Computed values

According to HSE12s+SOC, Hf₄C₂AsSe (P-6m2) has a theoretical band gap of 0.00 eV.
According to GGA-PBEsol, GaCuNi₂ (P4/mmm) has a lowest optical phonon at the zone centre (negative if imaginary) of 160.0 cm⁻¹.
At the r2SCAN+rVV10 level, Ba3La3YTe8 (R-3m) shows an absorption of a small sphere in water (400 to 700 nm) of 3.6 μm²/μm³ and an absorption of a small sphere in water (700 to 1350 nm) of 6.8 μm²/μm³.
At the r2SCAN+rVV10 level, Y₂LaCaSb₄ (P2/m) shows a unscreened plasma energy of free electrons of 2.69 eV, a least unscreened plasma energy over polarisations of 2.39 eV, a lowest plasmon of 14.27 eV, a sunlight absorbed by an opaque piece of 63 %, a daylight through a 10 nm film of 48 % and a width of hyperbolic range of 0.00 eV.
According to r²SCAN, Ta2S (Pbcm) has a mean on site force constant (Ta) of 237 N/m and a mean on site force constant (S) of 185 N/m.
According to r²SCAN, LaLuS3 (Cmcm) has a lowest optical phonon at the zone centre (negative if imaginary) of 53.99 cm⁻¹, a mean electronic relative permittivity of 6.614 and a long-wavelength refractive index (mean over directions) of 2.572.
At the HSE06 with spin–orbit coupling level, stannite CdCu₂GeTe₄ shows a undoped Seebeck coefficient (a, 300 K) of -254 μV/K, a undoped Seebeck coefficient (a, 600 K) of -154 μV/K, a undoped Seebeck coefficient (a, 900 K) of -105 μV/K, a undoped Seebeck coefficient (c, 300 K) of -144 μV/K, a undoped Seebeck coefficient (c, 600 K) of -75 μV/K and a undoped Seebeck coefficient (c, 900 K) of -32 μV/K.
At the r²SCAN level, MnY₃C₃ (Cmcm) shows a work of adhesion to Al(111) by r2SCAN of 1.59 J/m², an energy of the interface with Al(111) by r2SCAN of 0.61 J/m² and a wetting ratio with Al(111) by r2SCAN of 0.843.
At the r²SCAN level, Au₂CuCa₈ (Cm) shows an electrons per atom (filled shells, Cu 3d) of 9.9, a band centre from the Fermi level (filled shells, Cu 3d) of -2.83 eV, an electrons per atom (filled shells, Au 5d) of 9.8 and a band centre from the Fermi level (filled shells, Au 5d) of -4.88 eV.
At the GGA-PBEsol level, MnLaGe (P4/nmm) (+2% [001] uniaxial strain) shows a magnetic moment of 0.62 μB/atom.
According to r2SCAN with spin–orbit coupling, NbBaO₃ (P6₃/mmc) (remark: The undoped crystal's own electrons and holes change the coefficient by 10 μV/K or more up to 10¹⁹ per cm³ at 300 K, up to 10²⁰ at 600 K and up to 10²⁰ at 900 K, and the second set's often at heavier doping and lower temperature too. Those values hang on the gap, and on giving electrons and holes the same relaxation time. r2SCAN usually makes a gap too narrow. HSE06 gives these bands a gap of 0.84 eV) has a undoped conductivity over relaxation time (300 K) of 0.52 ×10¹⁸ per Ω m s, a undoped conductivity over relaxation time (600 K) of 3.1 ×10¹⁸ per Ω m s and a undoped conductivity over relaxation time (900 K) of 7.2 ×10¹⁸ per Ω m s.
According to r²SCAN, a (001) slab of AgCu₆ (Immm) has a work function of 4.20 eV.
According to r²SCAN, a (100) slab of ZnRuBaP (P4/nmm) (4.0 Å thick film) has a density of states within about 0.2 eV of the Fermi level of 0.952 states/eV per atom.
According to HSE, RbAuTe (P63/mmc) has a theoretical band gap with spin-orbit coupling of 0.00 eV.
According to r²SCAN, VTaSi₂SbP (P4mm) has a density of states within about 0.4 eV of the Fermi level of 0.264 states/eV per atom, a highest zone-centre vibration of the computed cell of 487.9 cm⁻¹ and an energy of mixing from TaVSi2Sb2 and TaVSi2P2 in the P4mm structure of 99.48 meV/atom.
As measured, BaCa2C2O6F2 (Cmcm) has a refractive index of 1.614 (podlesnoite, at 589 nm, greatest principal value). At the HSE level, podlesnoite (BaCa₂C₂O₆F₂) shows an electronic permittivity of 2.49, a refractive index of 1.58, a birefringence of 0.107, a reflectance below the gap of 0.050 and an electronic polarisability of 13.6 Å³ per formula unit.
According to r2SCAN+rVV10, amorphous Zr70Y21Hf9 oxynitride with 8% N (remark: a learned potential made the glass; this method failed its lab check; its conductivities tend to be low) has a Allen-Feldman thermal conductivity (100 K) of 0.495 W/(m K), a Allen-Feldman thermal conductivity (150 K) of 0.698 W/(m K), a Allen-Feldman thermal conductivity (200 K) of 0.840 W/(m K), a Allen-Feldman thermal conductivity (250 K) of 0.937 W/(m K), a Allen-Feldman thermal conductivity (400 K) of 1.09 W/(m K) and a Allen-Feldman thermal conductivity (500 K) of 1.13 W/(m K).
At the r²SCAN level, AgPt₂Ni (R3m) shows an interband ε2 (3 eV) of 12 and an interband ε2 (5 eV) of 5.1.
According to HSE, Li on Ca's site in CaHfTi2O7 (P-1) (site 2i at 0.0 0.25 0.01) has a transition level above valence band (+2/+1) of 1.08 eV, a transition level below conduction band (+2/+1) of 3.55 eV, a transition level above valence band (+1/-1) of 1.29 eV and a transition level below conduction band (+1/-1) of 3.34 eV.
According to r²SCAN, ZnSr₂Na₂ (I4/mmm) has a states at the Fermi level per eV per atom of its element (Sr 4d) of 0.57 and a states at the Fermi level per eV per atom of its element (Zn 3d) of 0.005.
According to r²SCAN, GaCrV3Se8 (R3m) has a mean phonon frequency of 174 cm-1, a Debye temperature of the mean phonon frequency of 334 K, a widest phonon gap of 30 cm-1, a zero point energy of 32.4 meV/atom and an isochoric specific heat at 298 K of 0.335 J/(g K).
Measurements on MgFe2O4 (spinel, Fd-3m) find a bulk modulus of 170.5 GPa (300 K, powder XRD equation of state). At the B3LYP level, magnesium ferrite (Imma) shows a bulk modulus of 176 GPa.
At the r2SCAN+rVV10 level, USe2I2 (P-1) shows an energy above hull of 0.0 meV/atom, a cohesive energy of 3.92 eV/atom, a density of 6.08 g/cm³ and a formation energy with spin-orbit coupling of -1.042 eV/atom.
At the r²SCAN level, Cu₆BaSi₂ (P4/mmm) shows an absorption of a small sphere in water (400 to 700 nm) of 28 μm²/μm³ and an absorption of a small sphere in water (700 to 1350 nm) of 5.7 μm²/μm³.